{"compound": "MnGeO4", "space_group": "I41md, No. 109", "method": "DFT-HSE06", "mean altermagnetic splitting in HSE06 [eV]": 0.047}
{"compound": "Li3AgH4Se2S2", "space_group": "P1", "system": "1 + 1 superlattice", "method": "DFT-HSE06", "density [g/cm³]": 2.773, "mean distance to the nearest neighbour [Å]": 1.775, "lattice constant a [Å]": 5.810, "lattice constant b [Å]": 5.832, "lattice constant c [Å]": 6.283, "mean distance from Se to its nearest neighbour [Å]": 1.467}
{"compound": "C18H34MnN4O14", "space_group": "P-1", "method": "r2SCAN+rVV10", "computed least direct gap [eV]": 1.80}
{"compound": "KFe3Ti3NbO12", "space_group": "R3", "method": "r2SCAN+U", "lowest optical vibration at Γ [cm⁻¹]": 64}
{"compound": "SrSi(BO3)2", "space_group": "R-3, No. 148", "method": "DFT-r2SCAN", "elastic constant (C11) [GPa]": 365, "elastic constant (C12) [GPa]": 86.6, "elastic constant (C13) [GPa]": 88.5, "elastic constant (C33) [GPa]": 146, "elastic constant (C44) [GPa]": 44.9, "elastic constant (C14) [GPa]": 17.4}
{"compound": "SrBeF4", "space_group": "P21/c", "method": "DFT-r2SCAN", "formation energy [eV/atom]": -3.92}
{"compound": "tantalum(IV) sulfide", "space_group": "R3m, No. 160", "system": "at 6 GPa", "method": "BEEF-vdW", "density of states within about 0.2 eV of the Fermi level [states/eV per atom]": 0.756, "mean Fermi velocity [10⁵ m/s]": 2.729, "shear modulus (Hill average) [GPa]": 45.33, "Young's modulus (Hill average) [GPa]": 115.5, "elastic constant C11 [GPa]": 227.8, "elastic constant C12 [GPa]": 80.34}
{"compound": "NaEr(SO4)2", "space_group": "P21/m, No. 11", "method": "DFT-r2SCAN", "mean phonon frequency (Na) [cm-1]": 166, "mean phonon frequency (Er) [cm-1]": 132, "mean phonon frequency (S) [cm-1]": 696, "mean phonon frequency (O) [cm-1]": 516}
{"compound": "SrMg2SbBi", "space_group": "P3m1", "method": "MS-B86bl", "volume [Å³/atom]": 32.0}
{"compound": "Lu3NiRhIn4(21-30) surface", "space_group": "P-6, No. 174", "system": "non-spin-polarized", "method": "r2SCAN+rVV10", "surface energy [J/m2]": 1.59}
{"compound": "CaPd5Sb3", "space_group": "Cmcm, No. 63", "method": "DFT-r2SCAN", "plasma frequency [eV]": 2.71, "rms Fermi velocity [×10⁵ m/s]": 3.88, "resistivity times mean free path [×10⁻¹⁶ Ω m²]": 28.4, "lowest plasma frequency [eV]": 2.14, "highest plasma frequency [eV]": 3.35, "resistivity times mean free path along best axis [×10⁻¹⁶ Ω m²]": 19.8}
{"compound": "C2S", "space_group": "C2/c, No. 15", "method": "DFT-r2SCAN", "shear modulus [GPa]": 49.2, "Young's modulus [GPa]": 122, "Poisson ratio": 0.24, "density [g/cm³]": 3.03, "hydrostatic bulk modulus [GPa]": 71.0, "universal anisotropy index": 0.86, "experimental value": "Ca2SiO4 (P21/c): bulk modulus 103 GPa (powder); Ca2SiO4 (phase not stated): Young's modulus 140 GPa; Ca2SiO4 (β (larnite), P21/c): density 3.38 g/cm³"}
{"compound": "Sr5Bi2O2", "space_group": "P4/mmm", "method": "r2SCAN + SOC", "remark": "The undoped crystal's own electrons and holes change the coefficient by 10 μV/K or more up to 10¹⁸ per cm³ at 600 K and up to 10¹⁹ at 900 K, and the second set's often at heavier doping and lower temperature too. Those values hang on the gap, and on giving electrons and holes the same relaxation time. r2SCAN usually makes a gap too narrow. HSE06 gives these bands a gap of 0.63 eV", "undoped Seebeck coefficient (a, 300 K) [μV/K]": 604, "undoped Seebeck coefficient (a, 600 K) [μV/K]": 336, "undoped Seebeck coefficient (a, 900 K) [μV/K]": 238, "undoped Seebeck coefficient (c, 300 K) [μV/K]": -768, "undoped Seebeck coefficient (c, 600 K) [μV/K]": -424, "undoped Seebeck coefficient (c, 900 K) [μV/K]": -294}
{"compound": "C12H12FN5O3", "space_group": "P-1, No. 2", "method": "r2SCAN+rVV10", "mean Bader basin volume (C) [Å³]": 8.8, "mean Bader basin volume (H) [Å³]": 4.0, "mean Bader basin volume (O) [Å³]": 17.2, "mean Bader basin volume (N) [Å³]": 15.1, "mean Bader basin volume (F) [Å³]": 14.8}
{"compound": "Fm-3m CaF2(111) on P63/mmc InSe(0001)", "method": "r2SCAN+rVV10", "work of separation [J/m²]": 0.329, "shortest distance across [Å]": 3.25, "interface dipole [eV]": 0.129}
{"compound": "Sc5Ni", "space_group": "C2/m, No. 12", "method": "BLYP", "computed band gap [eV]": 0.00}
{"compound": "Fm-3m TiN(100) on P4/nmm AcOCl(001)", "method": "r2SCAN+rVV10", "shortest distance across [Å]": 2.69, "interface dipole [eV]": 0.108}
{"compound": "Cs4PuS4", "space_group": "I-42m, No. 121", "method": "r2SCAN+rVV10", "hole mass (in the ab plane) [m_e]": 15, "hole mass (along c) [m_e]": 20}
{"compound": "ordered Mg0.25Cd0.5Hg0.25S", "space_group": "I-42m, No. 121", "method": "DFT-r2SCAN", "hole mass (harmonic mean over directions) [m_e]": 0.515, "median energy of the optical transitions [eV]": 6.095}
{"compound": "Ti4Ir3", "space_group": "P-1, No. 2", "method": "PBEsol+DMFT at 600 K with a fixed double counting", "magnetic ions' share of the states at the poorer edge of the gap by DMFT, taken as 0 if there is no gap or a wide band sets it [%]": 0.00}
{"compound": "Ru(10-11)/ZnO(10-10)", "method": "r2SCAN+rVV10", "shortest distance across [Å]": 2.19, "interface dipole [eV]": 0.40}
{"compound": "C13H12CuN2O8", "space_group": "P-1, No. 2", "method": "r2SCAN+rVV10", "energy above hull [meV/atom]": 181, "cohesive energy [eV/atom]": 5.08, "density [g/cm³]": 1.91}
{"compound": "niobium indium carbide MAX phase", "method": "DFT-r2SCAN", "percent change of axes for 1 percent of volume (a)": 0.35, "percent change of axes for 1 percent of volume (c)": 0.29}
{"compound": "C15H19AuClN3O", "space_group": "P21", "method": "r2SCAN+rVV10", "quadrupole coupling size (Cl) [MHz]": 29.5, "highest NQR line (Cl) [MHz]": 14.7}
{"compound": "MgAg6Zn8", "space_group": "R-3, No. 148", "method": "DFT-r2SCAN", "unscreened plasma energy of free electrons [eV]": 6.06, "least unscreened plasma energy over polarisations [eV]": 5.35, "lowest plasmon [eV]": 9.57, "plasmonic quality −ε1/ε2 at 633 nm": 1.4, "sunlight absorbed by an opaque piece [%]": 20, "daylight through a 10 nm film [%]": 22}
{"compound": "Li3Sc2HfS6", "space_group": "C2/m", "method": "DFT-r2SCAN", "unscreened plasma energy of free electrons [eV]": 2.68, "least unscreened plasma energy over polarisations [eV]": 1.77, "lowest plasmon [eV]": 1.20, "width of clear window above plasmon [eV]": 1.77, "sunlight absorbed by an opaque piece [%]": 74, "daylight through a 10 nm film [%]": 90}
{"compound": "ZnGa4As4S", "space_group": "R3m, No. 160", "system": "C(As), 3a position with (x, y, z) = (0, 0, 0.75)", "method": "DFT-HSE06", "transition level above valence band (0/-1) [eV]": 0.04, "transition level below conduction band (0/-1) [eV]": 1.39}
{"compound": "ZnY3N", "space_group": "Pm-3m, No. 221", "method": "DFT-PBEsol", "density of states within about 0.2 eV of the Fermi level [states/eV per atom]": 0.845, "shear modulus (Hill average) [GPa]": 62.42, "Young's modulus (Hill average) [GPa]": 151.7, "elastic constant C11 [GPa]": 184.3, "elastic constant C12 [GPa]": 41.02, "elastic constant C44 [GPa]": 56.93}
{"compound": "Ba2Pd6AuB", "space_group": "R-3m, No. 166", "method": "DFT-r2SCAN", "shear modulus [GPa]": 31.6, "Young's modulus [GPa]": 85.0, "Poisson ratio": 0.35, "density [g/cm³]": 9.28, "hydrostatic bulk modulus [GPa]": 91.5, "universal anisotropy index": 0.55}
{"compound": "LaSn2Ge", "space_group": "P4/mmm, No. 123", "method": "DFT-r2SCAN", "states at Fermi level with spin-orbit coupling [per eV per atom]": 0.59}
{"compound": "C5H5N5O5", "space_group": "C2/c", "method": "r2SCAN+rVV10", "formation energy [eV/atom]": -0.19}
{"compound": "TlBaMnBr5", "space_group": "C2/c", "method": "r2SCAN+U+rVV10", "sizes of spin moments (with spin-orbit coupling, Mn) [μB]": 4.43}